Calculated properties

At the DFT-HSE06 level, CuFeO2 in P3221 shows a net magnetization of 0.00 μB per atom. Measurements on CuFeO2 (delafossite, rhombohedral, R-3m) find a saturation moment per atom of 1.25 μB (powder, in a saturating field, 8 K, pulsed-field magnetization).

According to DFT-r2SCAN, Hf5TaC4 in C2/m has a partial DOS of Hf 5d states at EF per eV and Hf atom of 0.76, a partial DOS of Ta 5d states at EF per eV and Ta atom of 0.27 and a partial DOS of C 2p states at EF per eV and C atom of 0.14.

At the MACE-MPA-0 (machine-learned potential) level, Sn₂GeSi₇ in R3m shows a lowest zone-center optical phonon frequency (negative if imaginary) of 46.66 cm⁻¹.

At the HSE06 + spin-orbit coupling level, conduction electrons in Li₇VN₄ (lithium nitridovanadate) in P4₂/nmc shows a maximum S²σ/τ at room temperature of 6.5 ×10¹⁰ W/(m K² s), a maximum S²σ/τ at 600 K of 16 ×10¹⁰ W/(m K² s) and a maximum S²σ/τ at 900 K of 26 ×10¹⁰ W/(m K² s).

According to r²SCAN+U+rVV10, sodium iron iodide (NaFe₂I₈) in C2/m has a mean Bader basin volume V_Bader of Na of 9.9 Å3, a mean Bader basin volume V_Bader of Fe of 13.9 Å3 and a mean Bader basin volume V_Bader of I of 49.2 Å3.

At the r²SCAN+rVV10 level, TiAl-terminated antiperovskite-structured Ti₃AlN (001) with a Ta (110) overlayer shows a reversible work per unit area to separate the interface into two free surfaces of 3.58 J/m2, a work of adhesion (capped at twice the metal surface energy) of 3.58 J/m2, a contact angle θ of 75.4 degrees and a vertical distance across the interface of 2.35 Å.

At the DFT-r2SCAN level, the La-Au-Zn compound La₂AuZn in Fm3̄m shows a bare conduction-electron plasma energy Ep of 4.88 eV, a lowest volume plasmon energy Ep of 9.92 eV, a quasi-static Q_LSPR (−ε1/ε2) at 633 nm of 0.22, a fraction of incident sunlight absorbed by an opaque specimen of 37 %, a visible light transmittance of a 10 nm film of 25 % and an interband ε2 averaged over 800–2500 nm of 28.

According to DFT-r2SCAN, lanthanum copper rhodium oxide (La₂CuRhO₆) in R3̄ has a rate of change of the band gap with pressure of 5.3 meV/GPa, a calculated V(dE_g/dV) of -0.93 eV, a calculated direct band gap deformation potential ∂Eg,dir/∂ln V of -1.01 eV, a volume scaling exponent of the magnetic moment of 0.04 and a bulk modulus under hydrostatic loading of 175 GPa.

At the DFT-r2SCAN level, the Fe-Co compound Fe₄Co₃ in I4/mmm shows an interband part of Im ε(ω) at a photon energy of 0.5 eV of 19, an interband part of Im ε(ω) at a photon energy of 0.75 eV of 12, an interband part of Im ε(ω) at a photon energy of 1 eV of 17, an interband part of Im ε(ω) at a photon energy of 1.25 eV of 22, an interband part of Im ε(ω) at a photon energy of 1.5 eV of 18 and an interband part of Im ε(ω) at a photon energy of 2 eV of 16.

According to r²SCAN+rVV10 shifted to the HSE06 gap, rubidium nickel vanadium sulfide (Rb₂NiVS₄) in Fddd has an index of refraction for a-polarized light (589 nm) of 2.96, a refractive index at 589 nm for light polarized along b of 1.98 and a nc(589 nm) of 2.46.

According to DFT-HSE06, lead cadmium selenide (Pb₄CdSe₅) in I4/m has a volume per atom of 28.2 Å³/atom.

At the r²SCAN+U+rVV10 level, C₃H₄FeO₅ in Pc shows a conduction-band effective mass of 14.00 mₑ.

According to r²SCAN+U, CuMn(PO₄)₂ in P2₁/m has a vibrational free energy at 50 K of 90 meV/atom, a vibrational free energy at 100 K of 88 meV/atom, a vibrational free energy at 200 K of 81 meV/atom, a vibrational free energy at 298 K of 67 meV/atom, a vibrational free energy at 600 K of -6 meV/atom and a vibrational free energy at 1000 K of -155 meV/atom.

At the DFT-PBEsol level, gold strontium arsenide (Au₄SrAs₂) in R3̄m shows an incompressibility of 79 GPa.

At the r²SCAN + spin-orbit coupling level, Fr2TiS3 in Cmcm shows a SOC-induced valence-band spin splitting of 0.00 meV, a spin-splitting parameter α of the valence band of 0.00 eV Å, a spin splitting ΔCB of 0.00 meV and a SOC-induced spin-splitting parameter α (conduction band) of 0.00 eV Å.

At the DFT-PBEsol level, Ta2ZrMoP4 in P3m1 shows an incompressibility of 196 GPa.

According to DFT-HSE06, Cd4SeTe3 in Pm (-1.5% biaxial strain in the (001) plane, other dimensions held) has a lowest zone-center optical phonon frequency (negative if imaginary) of 27.40 cm⁻¹.

According to DFT-r2SCAN, the Y-Pd-Pt compound Y₆Pd₅Pt in Cmmm has a bare conduction-electron plasma energy Ep of 5.91 eV, a minimum unscreened plasma energy over polarizations of 5.71 eV, a lowest volume plasmon energy Ep of 11.18 eV, a quasi-static Q_LSPR (−ε1/ε2) at 633 nm of 0.69, a fraction of incident sunlight absorbed by an opaque specimen of 39 % and a visible light transmittance of a 10 nm film of 49 %.

At the HSE06 + spin-orbit coupling level, valence-band holes in Y-Nb-Pt-Sn compound YNbPt₂Sn₂ in Pmn2₁ shows a Seebeck coefficient (1e+18 cm⁻³ doping, 300 K) of 550 μV/K, a Seebeck coefficient (1e+19 cm⁻³ doping, 300 K) of 352 μV/K, a Seebeck coefficient (1e+20 cm⁻³ doping, 300 K) of 161 μV/K and a Seebeck coefficient (1e+21 cm⁻³ doping, 300 K) of 35 μV/K.

According to r²SCAN+U, LTT Pr₂NiO₄ has an incompressibility of 142 GPa.

According to r²SCAN + spin-orbit coupling, valence-band holes in LiSrTa₂O₆(OH) in Ama2 has a maximum S²σ/τ at room temperature of 16 ×10¹⁰ W/(m K² s), a maximum S²σ/τ at 600 K of 38 ×10¹⁰ W/(m K² s) and a maximum S²σ/τ at 900 K of 49 ×10¹⁰ W/(m K² s).

At the strained cells' levels (r²SCAN, without spin-orbit coupling) level, Ba2GeP4 in I-42d (temperature: 600, bands: hse06, carriers: electrons, doping: 19) shows an electron deformation potential of 2.7 eV.

According to r²SCAN with HSE06 band edges, a V_S center in magnesium tin sulfide (Mg₂SnS₄) in Pnma (Wyckoff position 8d at (0.17, 0.5, 0.24)) (remark: further charges may be stable) has a (+2/0) defect level above the top of the valence band of 1.07 eV and a (+2/0) defect level below the bottom of the conduction band of 2.17 eV.

At the r²SCAN+rVV10 level, C₂₈H₁₆N₄O₂S₂ in P1̄ shows an electric field gradient Vzz at O of 17.0 ×10²¹ V/m², an EFG asymmetry parameter η at the O site of 0.67, an abs(CQ) for O of 10.5 MHz, a frequency of the uppermost O NQR line of 2.94 MHz, an electric field gradient Vzz at S of 17.2 ×10²¹ V/m² and an EFG asymmetry parameter η at the S site of 0.75.